1. MnCoCa3O6 (#167): PBEsol+U largest spin moment on one atom 2.936 μB
2. Hg3Se2S (#36): r2SCAN+rVV10 (remark: may be too low, without LO-TO splitting) highest phonon frequency 266 cm-1
3. Sn4SrBaAs4 (#10): r2SCAN+rVV10 lowest optical phonon at the zone centre (negative if imaginary) 61.42 cm⁻¹
4. GeO2 (100) [P42/mnm] with a Nb (110) [Im-3m] overlayer: r2SCAN+rVV10 with HSE06 band edges (remark: this method failed a lab check: a barrier's change between two metals on one substrate) electron barrier -0.131 eV, hole barrier 3.88 eV
5. C15H18ClIN2O2Pt (#2): r2SCAN+rVV10 quadrupole coupling size (Cl) 48.0 MHz, highest NQR line (Cl) 24.0 MHz
6. Ba3W2O9 (01-12) [R-3c] grown on ZrO2 (100) [P42/nmc]: r2SCAN+rVV10 work of separation 0.85 J/m², shortest distance across 2.15 Å, interface dipole -0.33 eV
7. La4NBrCl4 (#12): r2SCAN+rVV10 quadrupole coupling size (Br) 85.4 MHz, highest NQR line (Br) 45.8 MHz
8. ZnSi2O5 (#13): r2SCAN+rVV10 magnetic moment 0.00 μB/atom
9. In2S3 (#9): r2SCAN+rVV10 (remark: without LO-TO splitting) highest zone-center phonon 355 cm-1 [measured: In2S3 (beta, I41/amd): highest zone-centre phonon = 368 cm⁻¹ (300 K, Raman)]
10. Rh2GaBa5O11 (#62): r²SCAN field gradient Vzz (Ga) -5.93 ×10²¹ V/m², field gradient's asymmetry (Ga) 0.74, quadrupole coupling size (Ga) 24.5 MHz, highest NQR line (Ga) 13.3 MHz
11. AlAgZr (#187), -1.5% [0001] uniaxial strain: PBEsol computed band gap 0.00 eV
12. Ca3Ag2Al (P4/mmm): r²SCAN bulk modulus 40 GPa
13. alpha-GeTe (#160), H_i: r2SCAN+rVV10 with HSE06 band edges zero phonon line (electron capture at charge 0) 0.49 eV, relaxation energy (electron capture at charge 0) 0.18 eV, mean phonon energy (electron capture at charge 0) 49 meV, classical barrier to nonradiative capture (electron capture at charge 0) 0.14 eV, emission peak if radiative (electron capture at charge 0) 0.31 eV, emission width at 300 K (electron capture at charge 0) 0.25 eV
14. grumiplucite (HgBi2S4) (#12): r2SCAN+rVV10 rms displacement at 298 K (Bi, a) 0.122 Å, rms displacement at 298 K (Bi, b) 0.112 Å, rms displacement at 298 K (Bi, c) 0.116 Å, rms displacement at 298 K (Hg, a) 0.134 Å, rms displacement at 298 K (Hg, b) 0.146 Å, rms displacement at 298 K (Hg, c) 0.131 Å
15. Ba3P3N7 (#13): r²SCAN bulk over shear modulus 2.11, longitudinal sound speed 5.54 km/s, transverse sound speed 2.99 km/s, mean sound speed 3.33 km/s, Debye temperature 402 K, minimum lattice thermal conductivity 1.0 W/(m K)
16. LiB6C (#38): HSE06 computed band gap 2.03 eV